Formula	Symmetry	Case	Method	Remark	Result	experimental value
spinel CdCr2S4	-	-	r²SCAN+rVV10	-	site-resolved spin magnetic moment of Cr 2.79 Bohr magnetons	ordered moment = 3 μB (normal cubic spinel, single crystal, for Cr, 2 K, SQUID magnetometry)
Ir7NiGe4	C2/m	-	optB88-vdW	doubtful: it includes the strain energy of another functional's geometry	ΔEf -0.04 eV per atom	-
Ga0.875Al0.125N/Al0.8125In0.1875N heterojunction, (0001) orientation, at the in-plane lattice constant of GaN	-	-	HSE06 + SOC	-	ΔEc (Al0.8125In0.1875N relative to Ga0.875Al0.125N) 0.158 eV; calculated band gap of Ga0.875Al0.125N 3.466 eV; calculated band gap of Al0.8125In0.1875N 3.668 eV	-
Ni3InSnSe2 (nickel indium tin selenide)	R-3m	-	PET-OMat-S (machine-learned potential)	without LO-TO splitting	ω_max(Γ) 323 cm^-1	-
Y4SnSbTe2	P2/m	-	r²SCAN+rVV10	-	ΔEf -1.43 eV per atom	-
Fe-Pd compound FePd8	I4/mmm	-	DFT (r2SCAN)	-	avg. Bader vol. (Fe) 10.5 Å3; avg. Bader vol. (Pd) 15.2 Å3	-
Cr-Ga-Al compound Cr4GaAl	P4/mmm	-	DFT (r2SCAN)	metallic, and in good metals electrons carry most of the heat	K/μ 0.98; vl 6.31 km s⁻¹; shear wave velocity 4.15 km s⁻¹; vm 4.54 km s⁻¹; Debye temperature (ΘD) 569 K; minimal lattice thermal conductivity (k_min) 1.4 W/m-K	-
M-TbTaO4	-	point defect Ta_i	hybrid DFT (HSE06)	further charges may be stable; 4f levels left out	(1+/0) thermodynamic transition level above the valence band edge 4.45 eV; (1+/0) thermodynamic transition level below the conduction band edge 1.26 eV; (0/1−) thermodynamic transition level above the valence band edge 4.73 eV; (0/1−) thermodynamic transition level below the conduction band edge 0.97 eV	-
Sc2FeIr5B2 (scandium iron iridium boride)	P4/mbm	-	DFT (r2SCAN)	-	C11 390 GPa; C12 164 GPa; C13 199 GPa; C33 353 GPa; C44 137 GPa; C66 134 GPa	-
BaAlF6 (barium aluminum fluoride)	Fm-3m	-	DFT (r2SCAN)	-	energy above the hull (EAH) 193 meV per atom; cohesive energy per atom 4.74 eV per atom; crystallographic density Dx 2.73 g/cm^3	-
NdRu2O5	Cmcm	-	DFT (r2SCAN)	-	volume 12.0 Å3/atom	-
amorphous La59Si36Al5 oxynitride with 21% N	-	-	r²SCAN+rVV10	a learned potential made the glass	glass-limit thermal conductivity at 300 K from Cahill's formula 0.81 W/m-K; high-temperature limit of the Cahill-Pohl minimum thermal conductivity 0.89 W/m-K; longitudinal sound velocity 4.76 km s⁻¹; transverse sound velocity 2.45 km s⁻¹	-
anti-CdI2-type Ti2O	-	[1-100] axis strained uniaxially by -1%	DFT-PBEsol	-	average DOS within approximately ±0.2 eV of the Fermi level 0.363 states/eV per atom; mean Fermi speed 3.719 10⁵ m/s; elastic strain energy 1.043 meV per atom; uniaxial stress σ (positive in tension) -2.791 GPa	-
amorphous Si0.17B0.62H0.21 (density 2.170 g/cm³)	-	-	r²SCAN+rVV10	a learned potential made the glass	tensile modulus 168.998 GPa; average CN 5.556; average bond distance 1.869 Å; ΔE_form 0.169 eV per atom; calculated pressure 2.979 GPa	-
PrP5	P21/m	holes	hybrid DFT (HSE06)	-	(PF/τ)_max (300 K) 5.7 ×10¹⁰ W/(m K² s); (PF/τ)_max (600 K) 18 ×10¹⁰ W/(m K² s); (PF/τ)_max (900 K) 31 ×10¹⁰ W/(m K² s)	-
GaPSe4	I-4	T/K = 600	r²SCAN+rVV10	-	lattice thermal conductivity κL in the a direction 1.4 W/m-K; κph ∥ b 1.4 W/m-K; κ_lat (c axis) 2.1 W/m-K	-
BaWF7 (barium tungsten fluoride)	P21/m	-	r²SCAN+U	-	average spin moment per W atom including induced moments 1 Bohr magnetons	-
BiNi9TeS8	P4/mmm	-	DFT (r2SCAN)	-	mean energy of the filled tellurium 5s states measured from the Fermi level -12.51 eV; Te 5p electron count per atom (filled states) 4.3; mean energy of the filled tellurium 5p states measured from the Fermi level -4.52 eV; S 3p electron count per atom (filled states) 4.6; mean energy of the filled sulfur 3p states measured from the Fermi level -5.02 eV	-
Sn3Si2 (tin silicide)	R-3m	under biaxial strain of +2% in the (0001) plane	GFN1-xTB (tight binding)	-	volume 29.3 Å3/atom	-
La-Zn-Ga compound La3Zn2Ga9	Immm	-	DFT (r2SCAN)	-	mean net atomic charge of La from Bader analysis 1.36 e; mean net atomic charge of Zn from Bader analysis -0.19 e; mean net atomic charge of Ga from Bader analysis -0.41 e	-
IrSi4P4	P1	-	DFT (r2SCAN)	-	absorptive part of the interband relative permittivity at 3 eV 10; absorptive part of the interband relative permittivity at 5 eV 19	-
Ca2IClF2	P4mm	-	r²SCAN+rVV10 shifted to the HSE06 gap	-	photon energy hν at the 1 per micron onset of direct absorption 5.42 eV; calculated absorption onset relative to the band gap 0.31 eV; photon energy hν at the 10 per micron onset of direct absorption 6.11 eV; direct absorption coefficient at 589 nm 0.00 per μm; η_max of an ideal 0.5 μm thick solar cell (direct transitions only) 0.0 %	-
Y-Rh-In compound Y2Rh2In3	C2/m	-	DFT (r2SCAN)	-	volume 21.6 Å3/atom	-
CaGaO(BO3)	Ccc2	-	r²SCAN + SOC	-	r²SCAN bandgap including SOC 4.68 eV	-
Zr-Rh-Au compound Zr2RhAu	Amm2	-	DFT (r2SCAN)	-	ΔEf -0.73 eV per atom	-
anatase TiO2	I41/amd	F_O–Nb_Ti	DFT (r2SCAN)	-	minimum computed energy of the pair at 3.87 Å relative to the pair at its shortest separation (total charge +2) -0.14 eV; minimum computed energy of the pair at 4.24 Å relative to the pair at its shortest separation (total charge +2) -0.15 eV; minimum computed energy of the pair at 4.27 Å relative to the pair at its shortest separation (total charge +2) -0.15 eV	-
CdZnSi2SbP3	P1	pressure: 6 GPa	DFT (r2SCAN)	without LO-TO splitting	ω_max(Γ) 515 cm^-1	-
HgAuBr4 (mercury gold bromide)	C2/c	-	hybrid DFT (HSE06)	-	size of the largest magnetic moment inside any gold atomic sphere 0.39 Bohr magnetons; size of the largest magnetic moment inside any bromine atomic sphere 0.12 Bohr magnetons	-
Tl3Pu2SbSe6	C2/m	-	r²SCAN+rVV10	-	Sb–Se nearest-neighbor distance 2.88 Å; Pu–Se nearest-neighbor distance 2.92 Å; Tl–Se nearest-neighbor distance 3.28 Å	-
CaMn(SeO4)2	I-4m2	-	r²SCAN+U	-	Ca-site Vzz -0.33 ×10²¹ V/m²; calcium electric field gradient (EFG) asymmetry parameter 0.00; absolute value of eQV_zz/h at the calcium nucleus 0.323 MHz; highest nuclear quadrupole resonance frequency of calcium 0.069 MHz; Mn-site Vzz -1.47 ×10²¹ V/m²; manganese electric field gradient (EFG) asymmetry parameter 0.00	-
KCuTeSe3	P21/m	-	r²SCAN+rVV10	-	volume 26.6 Å3/atom	-
Nb8Fe7IrSb8 (niobium iron iridium antimonide)	R3m	-	DFT (r2SCAN)	-	crystallographic density Dx 8.83 g/cm^3; energy relative to the most stable decomposition products 194 meV per atom; cohesive energy per atom 4.75 eV per atom; electronic DOS g(EF) 0.31 per eV per atom	-